- Ca2GeAsCl5 (space group P3m1): HSE06 hybrid DFT calculated band-gap energy 1.98 eV
- ZrCu2Zn (space group Fm-3m): DFT (PBEsol) volume per atom 14.4 A^3/atom [measured: volume = 14.75 Å³/atom (diffraction)]